orthorhombic Co1 Ga2 Gd1 (space group Cmmm); DFT (r2SCAN); formation energy: -0.51 eV per atom
Hf2ZrC2N (space group P-3m1), on the lattice of Hf2TaC2N; DFT-PBEsol; mean distance to the nearest neighbour: 2.238 Å; mean distance from the Zr site to its 6 nearest neighbours: 2.294 Å
monoclinic O7 Ti2 W1 (space group P2₁/m); r²SCAN+rVV10; bulk modulus: 107 GPa
tetragonal Al3 Co1 Ni1 Pt1 (space group P4mm); SevenNet-0 (machine-learned potential); formation energy: -0.76 eV per atom
monoclinic ordered InP₀.₅As₀.₂₅Sb₀.₂₅ (space group Cm), (010) slab, 10.9 Å slab; DFT-PBEsol; surface ionization energy: 4.92 eV
trigonal K3 O8 P2 Sc1 (space group P-3); r²SCAN+rVV10; density: 3.05 g/cm³; energy above competing phases: -60 meV/atom; cohesive energy: 5.47 eV/atom
alpha-cristobalite GaPO₄; hybrid DFT (HSE06); calculated band gap: 6.63 eV [experimental value: GaPO4 (P3121): band gap = 7.1 eV]
NaNCO (space group R3m), +1.5% biaxial strain in the (0001) plane; mBJ; mean electron effective mass: 0.71 electron masses
hexagonal Cd1 Te1 (space group P6₃/mmc); AM05; volume: 27.6 Å³ per atom [experimental value: Cd1 Te1 (F-43m): volume = 34.01 Å³/atom (diffraction)]
hexagonal TaB₂, +3.6% [1-100]/[0001] shear strain; DFT-PBEsol; mean distance to the nearest neighbour: 1.980 Å; shortest distance from B to its first shell of neighbours: 1.780 Å; longest distance from B to its first shell of neighbours: 1.782 Å
hexagonal PdTe; PET-OMat-S (machine-learned potential); volume: 22.0 Å³ per atom [experimental value: volume = 21.17 Å³/atom (diffraction)]
orthorhombic Cu3 S2 Te2 V1 (space group Cmm2); DFT (r2SCAN); density: 5.18 g/cm³; energy above competing phases: 5 meV/atom; cohesive energy: 3.86 eV/atom
zinc-blende ZnS (space group F-43m), at 6 GPa; r²SCAN+D3(BJ); calculated smallest direct gap: 3.113 eV [experimental value: ZnS (sphalerite, F-43m) at ambient pressure: band gap = 3.6 eV (at Γ)]
perovskite-type GdRh₃B; DFT (r2SCAN); net magnetic moment: 1.27 μB per atom [experimental value: saturation moment per atom = 1.374 μB (cubic perovskite, ceramic, 2 K, isothermal magnetisation)]
rhombohedral Hf1 Pt1 S2 Se2 (space group R-3m); r²SCAN+D4; density: 7.14 g/cm³
TlCuSe2 (space group I-42d); r²SCAN+rVV10; density: 7.00 g/cm³; energy above competing phases: 10 meV/atom; cohesive energy: 3.25 eV/atom; states at Fermi level: 0.02 per eV per atom [experimental value: density = 7.11 g/cm³ (chalcopyrite, L.T.)]
Ta2ZrC3 (space group I4/mmm); DFT-PBEsol; elastic constant C33: 702.0 GPa; elastic constant C44: 178.5 GPa; Poisson's ratio (Hill average): 0.218; longitudinal speed of sound in a polycrystal: 7.074 km/s; transverse speed of sound in a polycrystal: 4.248 km/s; elastic Debye temperature: 620.2 K
tetragonal Ac1 As2 Ni2 (space group I4/mmm); DFT (r2SCAN); width of the hyperbolic range of photon energy: 0.00 eV; chroma C*: 10; lightness L*: 67; redness a*: 7; yellowness b*: 6; least plasma energy over polarisations: 4.32 eV
monoclinic Ge1 Mo1 Si3 Ti3 (space group Pm); PET-MAD-S 1.6 (machine-learned potential); bulk modulus: 137 GPa
hexagonal Be1 C1 Mg2 (space group P6₃/mmc); DFT (r2SCAN); density: 2.26 g/cm³; energy above competing phases: 185 meV/atom; cohesive energy: 3.63 eV/atom; states at Fermi level: 0.10 per eV per atom
cubic Br6 Li1 Rb2 Rh1 (space group Fm-3m); DFT-PBEsol; volume: 27.8 Å³ per atom
Ca2Ge (space group Fm-3m); PET-OMAD-S (machine-learned potential); longitudinal speed of sound in a polycrystal: 4.485 km/s; transverse speed of sound in a polycrystal: 2.538 km/s; elastic Debye temperature: 270.5 K
hexagonal ordered W₀.₅Mo₀.₅STe (space group P-6m2), neutral Hᵢ defect, simulation box of 24 atoms; DFT-PBE (remark: doubtful); net spin moment of the cell: 0.000 μB; largest spin moment on one atom: 0.000 μB
rhombohedral Li1 Lu1 S2 (space group R-3m); DFT (r2SCAN); volume: 19.4 Å³ per atom